Task: estimate the r2SCAN+U result for Co₂Ti₃W(PO₄)₆ (#146).
Answer: C11 229 GPa, C12 115 GPa, C13 94.9 GPa, C33 173 GPa, C44 54.6 GPa and C14 -5.3 GPa

Q: What does PBE give for Ba₂In₂Se₅ (#61)?
A: The average volume per atom is 32.3 Å^3/atom.
Experimentally, Ba2In2Se5 (Pbca) has a volume of 30.57 Å³/atom (diffraction).